When hexagonal molybdenum phosphide is calculated with CHGNet 0.3.0 (machine-learned potential), the average volume per atom is 14.6 Å³/atom. Experiment gives it a volume of 14.35 Å³/atom (diffraction).

We ran LDA on ordered SnS0.5Te0.5 in R-3m, #166 and found that its modulus of rigidity (Hill average) is 34.18 GPa, its Young's modulus (Voigt–Reuss–Hill average) is 85.16 GPa, its elastic constant C11 is 100.9 GPa, its elastic constant C12 is 29.10 GPa, its elastic constant C13 is 41.26 GPa and its elastic constant C33 is 78.44 GPa.